Calculated properties

[r²SCAN] hexagonal Cl2Eu7F12 [P-6]: C_V at 50 K = 132 J/(mol K), C_V at 100 K = 296 J/(mol K), C_V at 200 K = 439 J/(mol K), C_V at 298 K = 481 J/(mol K), C_V at 600 K = 512 J/(mol K), C_V at 1000 K = 521 J/(mol K)
[r²SCAN] Sc2ZrAl5 [I4/mmm]: E_hull = 54 meV per atom, crystal binding energy relative to isolated atoms = 4.46 eV per atom, DOS at E_F = 0.37 per eV per atom, unenhanced Sommerfeld coefficient γ = 7.04 mJ/(mol K²), density ρ = 3.62 g/cm3
[r²SCAN] HfZr3Co8 [R3m]: E_hull = 35 meV per atom, crystal binding energy relative to isolated atoms = 5.33 eV per atom, DOS at E_F = 0.56 per eV per atom, unenhanced Sommerfeld coefficient γ = 15.8 mJ/(mol K²), density ρ = 9.21 g/cm3, DFT+SOC formation energy = -0.232 eV per atom
[r2SCAN+rVV10] rhombohedral Cl9Cs3Tl2 [R-3c]: C_V at 50 K = 181 J/(mol K), C_V at 100 K = 270 J/(mol K), C_V at 200 K = 323 J/(mol K), C_V at 298 K = 337 J/(mol K), C_V at 600 K = 346 J/(mol K), C_V at 1000 K = 349 J/(mol K)
[r²SCAN] cubic P4Pa3 [I-43d]: E_hull = 0.0 meV per atom, crystal binding energy relative to isolated atoms = 6.03 eV per atom, DOS at E_F = 1.37 per eV per atom, unenhanced Sommerfeld coefficient γ = 22.61 mJ/(mol K²), density ρ = 9.52 g/cm3, DFT+SOC formation energy = -1.393 eV per atom
[PBEsol+DMFT] tetragonal IrMn3 [I4/mmm], (001) plane strained biaxially by -1.2%: Sommerfeld constant = 31.364 mJ/(mol K²)
[r²SCAN] Pd8Al2Sb [Imm2]: E_hull = 68 meV per atom, crystal binding energy relative to isolated atoms = 4.42 eV per atom, DOS at E_F = 0.41 per eV per atom, unenhanced Sommerfeld coefficient γ = 10.7 mJ/(mol K²), density ρ = 9.97 g/cm3, DFT+SOC formation energy = -0.547 eV per atom
[r2SCAN+rVV10] half-Heusler BiCePt: S_vib at 50 K = 24.3 J/(mol K), S_vib at 100 K = 61.5 J/(mol K), S_vib at 200 K = 108.9 J/(mol K), S_vib at 298 K = 137.7 J/(mol K), S_vib at 600 K = 189.6 J/(mol K), S_vib at 1000 K = 227.7 J/(mol K)
[r2SCAN+U] CrVO4-type FeO4P: S_vib at 50 K = 3.0 J/(mol K), S_vib at 100 K = 16.8 J/(mol K), S_vib at 200 K = 54.0 J/(mol K), S_vib at 298 K = 88.2 J/(mol K), S_vib at 600 K = 168.6 J/(mol K), S_vib at 1000 K = 238.2 J/(mol K); vs measured: FeO4P (P3121): standard entropy 122.2 J/(mol K) (298.15 K, PPMS calorimetry)
[PBEsol+DMFT] tetragonal CrHf2In(1 1 0) slab [P4/mmm], 4.6 Å thick film: Sommerfeld constant = 10.780 mJ/(mol K²)
[r2SCAN, quasi-harmonic to first order, at constant pressure, with the electrons' part, if any] monoclinic GeS5Sc5 [C2/m]: heat capacity at constant pressure at 300 K (r2SCAN) = 253 J/(mol K)
[r2SCAN+rVV10] orthorhombic ordered CdSe0.75S0.25 [Pmn2_1]: S_vib at 50 K = 16.4 J/(mol K), S_vib at 100 K = 36.0 J/(mol K), S_vib at 200 K = 64.4 J/(mol K), S_vib at 298 K = 83.0 J/(mol K), S_vib at 600 K = 117.0 J/(mol K), S_vib at 1000 K = 142.2 J/(mol K)
[PBEsol+DMFT] tetragonal Al4Pt2RhRu [P4mm]: Sommerfeld constant = 6.648 mJ/(mol K²)
[r²SCAN] monoclinic ClGdH2O2 [P2_1/m]: S_vib at 50 K = 9.6 J/(mol K), S_vib at 100 K = 32.4 J/(mol K), S_vib at 200 K = 77.4 J/(mol K), S_vib at 298 K = 114.0 J/(mol K), S_vib at 600 K = 193.2 J/(mol K), S_vib at 1000 K = 258.6 J/(mol K)
[r²SCAN] Na3AuO2 [P42/mnm]: S_vib at 50 K = 21.0 J/(mol K), S_vib at 100 K = 58.8 J/(mol K), S_vib at 200 K = 124.8 J/(mol K), S_vib at 298 K = 174.0 J/(mol K), S_vib at 600 K = 271.2 J/(mol K), S_vib at 1000 K = 345.6 J/(mol K)
[r2SCAN+rVV10] BaAuS6 [P-1]: C_V at 50 K = 64.0 J/(mol K), C_V at 100 K = 119.2 J/(mol K), C_V at 200 K = 164.0 J/(mol K), C_V at 298 K = 180.8 J/(mol K), C_V at 600 K = 194.4 J/(mol K), C_V at 1000 K = 197.6 J/(mol K)